First-principles data

1. CeOS (space group P4/nmm, no. 129): r2SCAN energy separation between the two highest valence bands 0.00 eV
2. Ca2MgPt4Ge3 (space group P-4m2, no. 115): PBEsol lowest zone-center optical phonon frequency (negative if imaginary) 43.06 cm⁻¹
3. Ca2MgPd3As4 (space group P-4m2): r2SCAN V_zz at the Ca nucleus 1.20 ×10²¹ V/m², EFG asymmetry (Ca) 0.03, Ca quadrupolar coupling constant C_Q (absolute value) 1.18 MHz, highest ν_NQR(Ca) 0.253 MHz, V_zz at the Mg nucleus -0.06 ×10²¹ V/m², EFG asymmetry (Mg) 0.00
4. CaMg2As2 (space group P-3m1, no. 164), interstitial Ca: HSE06 (remark: further charges may be stable) (+1/+2) level relative to the valence band maximum 1.80 eV, (+1/+2) level's depth below the conduction band minimum 0.11 eV, (0/+1) level relative to the valence band maximum 1.88 eV, (0/+1) level's depth below the conduction band minimum 0.03 eV
5. Ti2Cu3Al (space group Cmmm, no. 65), (100) facet, slab thickness = 4.1 Å: r2SCAN (remark: doubtful: it includes the strain energy of another functional's geometry) specific surface energy 1.8 J/m²
6. alpha-tellurium(IV) oxide (space group P4_12_12, no. 92): r2SCAN linear strain along a (%) per 1% increase in volume 0.35, percentage change in lattice constant c for a volume change of 1% 0.30
7. Zr6CoAl2 (space group P-62m, no. 189): r2SCAN computed electronic band gap 0.0 eV
8. lanthanum(III) phosphate (LaPO4) (space group Cmcm, no. 63): HSE06 computed electronic band gap 7.5 eV [experimental value: LaPO4 (P21/c): band gap 8.7 eV]
9. Ga3BP4 (space group P-4m2, no. 115): GFN1-xTB (tight binding) lowest zone-center optical phonon frequency (negative if imaginary) 73.84 cm⁻¹
10. ZnSc2ZrN4 (space group I-4, no. 82): HSE06 lowest zone-center optical phonon frequency (negative if imaginary) 166.8 cm⁻¹
11. diarsenic triselenide (As2Se3) (space group C2/m, no. 12), [010] axis strained uniaxially by -2%: rev-vdW-DF2 volume per atom 24 Å³/atom [experimental value: unstrained As2Se3 (C2/m): volume 23.13 Å³/atom (diffraction)]
12. I4/mmm WSi2(001) on R-3m RbPrSe2(10-14): r2SCAN+rVV10 (remark: this method failed a lab check: work of separation) ideal work of separation (W_sep) 0.83 J/m²
13. ErSeI (space group Pmmn, no. 59): r2SCAN+rVV10 shifted to the HSE06 gap refractive index extrapolated to infinite wavelength 2.28, high-frequency dielectric constant 5.21, refractive index at 589 nm 2.42, birefringence Δn at long wavelengths 0.099, birefringence at 589 nm 0.140, Abbe coefficient 12
14. CsPaMoO6 (space group Imma, no. 74): r2SCAN V_zz at the Cs nucleus 0.54 ×10²¹ V/m², EFG asymmetry (Cs) 0.05, Cs quadrupolar coupling constant C_Q (absolute value) 0.045 MHz, highest ν_NQR(Cs) 0.010 MHz, V_zz at the Pa nucleus -6.86 ×10²¹ V/m², EFG asymmetry (Pa) 0.89
15. C10H11N3O5 (space group P-1, no. 2): r2SCAN+rVV10 shifted to the HSE06 gap refractive index extrapolated to infinite wavelength 1.75, high-frequency dielectric constant 3.08, refractive index at 589 nm 1.81, birefringence Δn at long wavelengths 0.370, birefringence at 589 nm 0.438, Abbe coefficient 18
16. ordered Mg0.5Hg0.5Se (space group I-42d, no. 122): r2SCAN+rVV10 shear modulus 15 GPa, modulus of elasticity 40 GPa
17. Ce15B8N25 (space group R-3c, no. 167): BLYP lattice parameter along the a axis 14.450 Å, unit-cell edge length c 21.220 Å [experimental value: a = 14.5, c = 21.155 Å (diffraction)]
18. Sc2Ti3B10 (space group P6/mmm), spin-orbit: if heavy: phonons alone in r2SCAN, at 300 K r2SCAN electron-phonon resistivity at room temperature, SOC-corrected where applicable 10.93 micro-ohm cm, conduction-electron mean free path at room temperature calculated with r2SCAN plus any correction for spin-orbit interaction 17.6 nm
19. MgHfCo4 (space group F-43m, no. 216): r2SCAN Hf-5d N(E_F) per eV per Hf atom 0.56, Co-3d N(E_F) per eV per Co atom 1.48
20. Mg2Si5N8 (space group Cc, no. 9): r2SCAN incompressibility 165 GPa
21. monoclinic HfO2 (space group P21/c), Si on Hf's site next to Si on Hf's site: HSE06 (remark: some electrons of Si_Hf–Si_Hf(-4) may be the host's own; Si_Hf–Si_Hf(-4) may not be converged) metastable (−4/−3) level relative to the valence band maximum 5.28 eV, metastable (−4/−3) level's depth below the conduction band minimum 0.41 eV
22. Li2MgN2H2 (space group Pbcn, no. 60): r2SCAN formation energy relative to the convex hull 0.0 meV/atom, atomisation energy per atom 3.42 eV atom⁻¹, density 1.80 g/cm^3
23. Cd3BeS4 (space group I-42m, no. 121), S-on-Cd antisite defect, site at 0 0 0, multiplicity 2, Wyckoff letter a: DD-RSH-CAM (+3/+4) level relative to the valence band maximum 0.00 eV, (+3/+4) level's depth below the conduction band minimum 3.25 eV, (0/+1) level relative to the valence band maximum 1.02 eV, (0/+1) level's depth below the conduction band minimum 2.23 eV, (−1/0) level relative to the valence band maximum 2.22 eV, (−1/0) level's depth below the conduction band minimum 1.03 eV
24. ordered Ta0.5Nb0.5Mo3 (space group P4/mmm, no. 123): r2SCAN density of electronic states g(E) within roughly 0.4 eV on either side of the Fermi level 0.491 states/eV per atom
25. Ag3In3SnS8 (space group R-3m, no. 166): r2SCAN hydrostatic pressure coefficient of the energy gap -25.3 meV/GPa, computed band gap volume deformation potential 1.64 eV, computed direct-gap volume deformation potential a_V 1.64 eV, B 64.7 GPa
26. gallium antimonate (GaSbO4) (space group I4_1md, no. 109): r2SCAN+rVV10 magnetization M 0.0 μB/atom
27. ScIrPtGa (space group Pmmm, no. 47): r2SCAN Sc-3d N(E_F) per eV per Sc atom 0.40, Ir-5d N(E_F) per eV per Ir atom 0.33, Pt-5d N(E_F) per eV per Pt atom 0.15, Ga-4s N(E_F) per eV per Ga atom 0.15, Ga-4p N(E_F) per eV per Ga atom 0.17
28. LiRuPdIn (space group F-43m, no. 216): MS2 (remark: doubtful: it includes the strain energy of another functional's geometry) ΔH_f -0.1 eV atom⁻¹
29. Y5RhZn4 (space group P4/mmm, no. 123): r2SCAN small-sphere absorption in water over the 400–700 nm range 18 μm²/μm³, small-sphere absorption in water over the 700–1350 nm range 7.4 μm²/μm³
30. Sb8O8BrCl3F4 (space group P1, no. 1): r2SCAN+rVV10 volume per atom 19 Å³/atom
31. LaCrSe3 (space group Pnma, no. 62), (010) facet, slab thickness = 7.9 Å: PBEsol magnetization M 0.6 μB/atom
32. Pd2Be9Zn (space group P-4m2, no. 115): r2SCAN ΔH_f -0.3 eV atom⁻¹